{"formula": "trigonal InPu2Br6", "sg": "No. 162", "xc": "r2SCAN+U", "energy above hull [meV/atom]": 56, "density [g/cm³]": 5.10}
{"formula": "MgCdZn2S4", "sg": "I-42m", "case": "electrons", "xc": "HSE06 + spin-orbit coupling", "Seebeck coefficient at 900 K (doping 1e+18 per cm³) [μV/K]": -443, "Seebeck coefficient at 900 K (doping 1e+19 per cm³) [μV/K]": -250, "Seebeck coefficient at 900 K (doping 1e+20 per cm³) [μV/K]": -94}
{"formula": "rhombohedral Rh3S8", "sg": "No. 148", "case": "selenium-on-sulfur substitution (Se(S)) (4-fold site), substitution level 1/24", "xc": "DFT-HSE06", "density of states within about 0.4 eV of the Fermi level [states/eV per atom]": 0.254}
{"formula": "AgAlS2(110)/CaSnF6(01-12) stack", "xc": "r2SCAN+rVV10", "work of separation [J/m²]": 0.56, "shortest distance across [Å]": 1.79, "interface dipole [eV]": 0.52}
{"formula": "tetragonal La2CoRuSi2", "sg": "No. 115", "xc": "DFT-r2SCAN", "mean interband ε2 from 800 to 2500 nm": 27}
{"formula": "stannite Cu2HgGeTe4", "sg": "No. 121", "xc": "r2SCAN+rVV10", "sunlight absorbed by an opaque piece [%]": 62, "daylight through a 10 nm film [%]": 44, "width of hyperbolic range [eV]": 0.00, "mean interband ε2 from 800 to 2500 nm": 9.6}
{"formula": "triclinic ordered AgTe0.5S0.5", "sg": "No. 1", "xc": "r2SCAN+rVV10", "electron mass (at 5° from [1−11]) [m_e]": 0.26, "electron mass (at 15° from [11−1]) [m_e]": 0.35, "electron mass (at 18° from [1−1−1]) [m_e]": 0.87}
{"formula": "Fe3(PO4)2·4H2O", "sg": "P21/c", "xc": "r2SCAN+U", "volume [Å³/atom]": 9.0, "measured": "volume 8.92 Å³/atom (4 K, diffraction)"}
{"formula": "tetragonal SrNiRuGe2", "sg": "No. 119", "xc": "DFT-r2SCAN", "remark": "metallic, and in good metals electrons carry most of the heat", "electronic thermal conductivity by Wiedemann Franz at 300 K [W/(m K)]": 37, "bulk over shear modulus": 1.49, "longitudinal sound speed [km/s]": 4.68, "transverse sound speed [km/s]": 2.79, "mean sound speed [km/s]": 3.09, "Debye temperature [K]": 347, "minimum lattice thermal conductivity [W/(m K)]": 0.81}
{"formula": "monoclinic Ba2Pt2Sn", "sg": "No. 15", "xc": "DFT-HSE06", "computed band gap [eV]": 0.00}
{"formula": "monoclinic Ag2SiTe3", "sg": "No. 9", "case": "(010) slab, 6.6 Å thick", "xc": "DFT-r2SCAN", "surface energy [J/m2]": 0.27}
{"formula": "rhombohedral La3Pt8Au", "sg": "No. 160", "xc": "DFT-r2SCAN", "bulk modulus [GPa]": 153}
{"formula": "orthorhombic Eu2O2(CO3)", "sg": "No. 63", "xc": "DFT-r2SCAN", "mean Bader basin volume (Eu) [Å³]": 15.1, "mean Bader basin volume (C) [Å³]": 3.4, "mean Bader basin volume (O) [Å³]": 13.9}
{"formula": "monoclinic Na2BeB2O5", "sg": "No. 15", "case": "oxygen vacancy (V(O)), 8f site at (0.16, 0.33, 0.66)", "xc": "r2SCAN with HSE06 band edges", "remark": "further charges may be stable", "zero phonon line (hole capture at charge 0) [eV]": 3.49, "relaxation energy (hole capture at charge 0) [eV]": 1.87, "mean phonon energy (hole capture at charge 0) [meV]": 93, "lower bound on the Huang Rhys factor (hole capture at charge 0)": 20.1, "classical barrier to nonradiative capture (hole capture at charge 0) [eV]": 0.35, "emission peak if radiative (hole capture at charge 0) [eV]": 1.62}
{"formula": "orthorhombic Ca4Zn3Al", "sg": "No. 25", "xc": "DFT-r2SCAN", "computed band gap [eV]": 0.00}
{"formula": "hexagonal NaTlTe2", "sg": "No. 187", "xc": "r2SCAN+rVV10", "interband ε2 (0.5 eV)": 14, "interband ε2 (0.75 eV)": 15, "interband ε2 (1 eV)": 14, "interband ε2 (1.25 eV)": 14, "interband ε2 (1.5 eV)": 12, "interband ε2 (2 eV)": 5.2}
{"formula": "γ-Bi2WO6", "case": "oxygen vacancy (V(O)), crystallographic site 4a located at 0.24, 0.5, 0.78", "xc": "DFT-HSE06", "remark": "further charges may be stable", "transition level above valence band (+2/0) [eV]": 2.77, "transition level below conduction band (+2/0) [eV]": 0.58}
{"formula": "tetragonal AgNi7", "sg": "No. 123", "xc": "SevenNet-l3i5 (machine-learned potential)", "formation energy [eV/atom]": 0.09}
{"formula": "monoclinic Ba2YbPuO6", "sg": "No. 12", "xc": "DFT-r2SCAN", "nearest neighbours (Pu–O) [Å]": 2.13, "nearest neighbours (Yb–O) [Å]": 2.21, "nearest neighbours (Ba–O) [Å]": 2.71}
{"formula": "orthorhombic Sr2MgCu2", "sg": "No. 71", "xc": "DFT-r2SCAN", "formation energy [eV/atom]": -0.02}
{"formula": "NeCu64", "sg": "Fm-3m", "case": "no spin", "xc": "DFT-r2SCAN", "density [g/cm³]": 8.99, "cohesive energy [eV/atom]": 3.74, "states at Fermi level [per eV per atom]": 0.263}
{"formula": "orthorhombic La6MgGa2", "sg": "No. 71", "xc": "DFT-r2SCAN", "states at the Fermi level per eV per atom of its element (La 5d)": 1.07, "states at the Fermi level per eV per atom of its element (La 4f)": 0.10, "states at the Fermi level per eV per atom of its element (Ga 4s)": 0.029, "states at the Fermi level per eV per atom of its element (Ga 4p)": 0.64}
{"formula": "K2MgB4N4H20", "sg": "I41/a", "case": "holes", "xc": "HSE06 + spin-orbit coupling", "remark": "The holes are so heavy that they may hop rather than move in bands, which the calculation assumes", "Seebeck coefficient at 300 K (doping 1e+18 per cm³) [μV/K]": 748, "Seebeck coefficient at 300 K (doping 1e+19 per cm³) [μV/K]": 549, "Seebeck coefficient at 300 K (doping 1e+20 per cm³) [μV/K]": 350, "Seebeck coefficient at 300 K (doping 1e+21 per cm³) [μV/K]": 149}
{"formula": "W(110) coating on Ti-ended Ti2AlN(0001)", "xc": "r2SCAN+rVV10", "work of separation [J/m²]": 6.26, "work of adhesion (at most twice the metal's surface energy) [J/m²]": 6.26, "contact angle [degrees]": 53, "spacing [Å]": 2.33}
{"formula": "orthorhombic BaSrTa2O7", "sg": "No. 71", "xc": "DFT-r2SCAN", "electron Frohlich coupling": 2.63, "electron polaron binding [meV]": 184, "mean longitudinal polar phonon [meV]": 70}
{"formula": "hcp FeH", "xc": "DFT-r2SCAN", "largest atomic moment [μB]": 2.49, "magnetisation [T]": 2.19, "size of the spin polarisation at Fermi level [%]": 64, "lead of parallel spins over the best other order [meV per magnetic atom]": 40, "measured": "FeH (ε' (double hcp), P63/mmc): saturation moment per atom 1.1 μB (0 K, approximate, x about 1)"}
{"formula": "monoclinic SrSiN2", "sg": "No. 14", "case": "strontium vacancy (V(Sr))", "xc": "r2SCAN with HSE06 band edges", "zero phonon line (electron capture at charge -1) [eV]": 3.33, "relaxation energy (electron capture at charge -1) [eV]": 0.62, "mean phonon energy (electron capture at charge -1) [meV]": 78, "lower bound on the Huang Rhys factor (electron capture at charge -1)": 7.9, "classical barrier to nonradiative capture (electron capture at charge -1) [eV]": 2.99, "emission peak if radiative (electron capture at charge -1) [eV]": 2.71}
{"formula": "monoclinic Mg5CrS6", "sg": "No. 12", "case": "(10-1) slab, top layer S, then Mg5CrS4, from the bulk band edges", "xc": "DFT-HSE06", "surface ionization energy [eV]": 4.33}
{"formula": "MgPt2Ni", "sg": "Cmmm", "case": "+6.75% shear strain between [010] and [100]", "xc": "DFT-HSE06", "density of states within about 0.2 eV of the Fermi level [states/eV per atom]": 0.281, "spin polarisation near the Fermi level [%]": -25.23, "largest spin moment on one atom [μB]": 1.412, "energy relative to the unstrained cell [meV/atom]": 15.22, "shear stress [GPa]": 6.868}
{"formula": "Pt(111)/Cs2ZrCl6(111) stack", "xc": "r2SCAN+rVV10", "remark": "this method failed a lab check: work of separation", "work of separation [J/m²]": 0.462}
{"formula": "Cr(110)/IrP3(110) stack", "xc": "r2SCAN+rVV10", "remark": "this method failed a lab check: work of separation", "work of separation [J/m²]": 3.74}
{"formula": "Sr2EuRuO6", "sg": "P21/c", "xc": "DFT-r2SCAN", "field gradient Vzz (Sr) [×10²¹ V/m²]": -4.51, "field gradient's asymmetry (Sr)": 0.29, "quadrupole coupling size (Sr) [MHz]": 33.3, "highest NQR line (Sr) [MHz]": 5.51, "field gradient Vzz (Ru) [×10²¹ V/m²]": -1.06, "field gradient's asymmetry (Ru)": 0.32}